DFT results

crystal & space group & case & theory & remark & result & experiment \\
\hline
tetragonal silver(II) oxide & P4₂/mmc & spin-orbit: if heavy & linear response in r2SCAN & - & electron-phonon coupling parameter λel-ph 1.01 & - \\
orthorhombic La₂YPd₂AgIn₃ & Amm2 & - & DFT (r2SCAN) & - & Pd 4d electron count per atom (filled states) 9.2; Pd 4d-band center vs. EF (occupied states) -3.21 eV; Ag 4d electron count per atom (filled states) 9.7; Ag 4d-band center vs. EF (occupied states) -5.44 eV; In 5s electron count per atom (filled states) 1.2; In 5s-band center vs. EF (occupied states) -5.56 eV & - \\
monoclinic Li₂PaGeSe₄ & P2/m & - & DFT (r2SCAN) & - & size of the spin moment per protactinium atom with spin-orbit interaction included 0.76 Bohr magnetons; total spin magnetic moment with spin-orbit coupling 0.95 μB per formula unit & - \\
orthorhombic Zn₂Cd₃S₂Te₃ & Imm2 & - & DFT (r2SCAN) & without LO-TO splitting & highest optical phonon frequency at Γ 290 1/cm & - \\
triclinic La₃RuPd & P1̄ & - & DFT (r2SCAN) & - & average volume of lanthanum atoms by Bader partitioning 28.2 Å³; average volume of ruthenium atoms by Bader partitioning 28.1 Å³; average volume of palladium atoms by Bader partitioning 30.4 Å³ & - \\
monoclinic Cr₄As₃ & Cm & - & DFT (r2SCAN) & - & theoretical band gap 0.00 eV & - \\
monoclinic Cu₂Au₈In & C2/m & - & DFT (r2SCAN) & - & principal EFG component Vzz at the Cu site 0.32 ×10²¹ V/m²; EFG asymmetry (Cu) 0.73; unsigned quadrupole coupling constant (QCC) of Cu 1.70 MHz; highest ν_NQR(Cu) 0.922 MHz; principal EFG component Vzz at the In site -5.72 ×10²¹ V/m²; EFG asymmetry (In) 0.46 & - \\
Ti4Ge3Si & P21/m & Si 2p core level, reference: silicon, in space group 227 & DFT (r2SCAN) & - & binding energy below the Fermi energy 98.80 eV; core-level shift (CLS) 0.01 eV; initial-state contribution to the core-level shift 0.29 eV; relaxation contribution to the binding energy shift -0.28 eV & - \\
quadruple perovskite LaCu₃Fe₄O₁₂ & - & - & r2SCAN+U & - & Pugh's ductility index (B/G) 2.01; P-wave velocity VP 7.53 km s⁻¹; transverse acoustic velocity 4.12 km s⁻¹; mean acoustic wave velocity 4.59 km s⁻¹; θ_Debye 630 K; κ_min 1.9 W m⁻¹ K⁻¹ & - \\
Sr2Cu3GaGe4 & P-4m2 & - & DFT (r2SCAN) & - & ⟨ε2^inter⟩ (800–2500 nm) 21 & - \\
orthorhombic Cd₃SeS₂ & Fdd2 & native S interstitial (Sᵢ) & r2SCAN+rVV10 with HSE06 band edges & - & emission linewidth at room temperature for electron capture by the +1 charge state 0.35 eV & - \\
tetragonal iron antimonate & I4̄m2 & - & r2SCAN+U & - & theoretical direct gap Eg^dir 3.05 eV; theoretical E_gap with SO coupling 3.05 eV & - \\
Pm-3m ScAl3(111) on P-62m Pt2Ge(11-21) & - & - & r2SCAN+rVV10 & - & W_sep 3.36 J/m²; shortest nearest-neighbour distance across the interface 2.42 Å; ΔΦ (film relative to the substrate) -0.877 eV & - \\
monoclinic IGZO & P2/m & Hf–W defect pair (HfIn–WIn), an ordered alloy & DFT (r2SCAN) & Hf_In–W_In(+4) may not be converged; W_In(+3) may not be converged & association energy (Hf_In• + W_In••• ⇌ (Hf_In-W_In)••••, > 0 is attractive) -0.53 eV & - \\
cubic Ba₂ScReO₆ & Fm3̄m & - & DFT (r2SCAN) & - & formation energy per atom -2.95 eV/atom & - \\
tetragonal ScNiSb₂ & P4/nmm & - & DFT (r2SCAN) & - & g(EF) 0.59 per eV per atom & - \\
tetragonal VPd & P4/nmm & (0 0 1)-oriented surface, 5.9 Å film & optB86b-vdW & doubtful & electronic DOS in a window of about ±0.2 eV centered on the Fermi energy 1.426 states/eV per atom & - \\
rhombohedral Cd₆S₅Se & R3m & at 2 GPa & DFT (r2SCAN) & - & lattice parameter along the a axis 4.147 Å; c 60.92 Å; mass per unit volume 5.016 g/cm³; average nearest-neighbor distance ⟨dNN⟩ 2.530 Å; shortest Se–neighbor distance in the first coordination shell 2.596 Å; longest Se bond length in the first coordination shell 2.625 Å & - \\
orthorhombic La₂PtAu & Pmc2₁ & - & DFT (r2SCAN) & - & plasma frequency 3.13 eV; square root of the mean-square Fermi velocity 3.49 ×10⁵ m/s; ρ0 × λ 19.5 ×10⁻¹⁶ Ω m²; ħω_p,min 2.78 eV; largest principal value of ωp 3.36 eV; ρλ product along the best axis 17.2 ×10⁻¹⁶ Ω m² & - \\
cubic cadmium selenide & F4̄3m & -3% biaxial strain in the (111) plane & SevenNet-0 (machine-learned potential) & - & volume 29.0 Å3/atom & unstrained CdSe (P63mc): volume 28.05 Å³/atom (diffraction) \\
monoclinic Y₂Cr₂C₃ & C2/m & - & PBEsol+DMFT & - & maximum dynamically screened moment of a d shell in the paramagnetic state 0.237 Bohr magnetons; maximum equal-time d-shell moment 1.873 Bohr magnetons; quasiparticle mass enhancement factor m*/mb 1.184 & - \\
Sc8RhZn2 & C2/m & - & DFT (r2SCAN) & - & magnetic ordering temperature in the mean-field approximation 106 K; Weiss temperature 106 K; magnon energy bandwidth 203 meV & - \\
MgZrGaAl & Pmmm & - & DFT (r2SCAN) & - & (ρλ)_max (worst transport axis) 18.6 ×10⁻¹⁶ Ω m² & - \\
tetragonal Ta₃Cu₅ & P4/mmm & +0.8% biaxial strain in the (001) plane & DFT (PBEsol) & - & volume 13.8 Å3/atom & - \\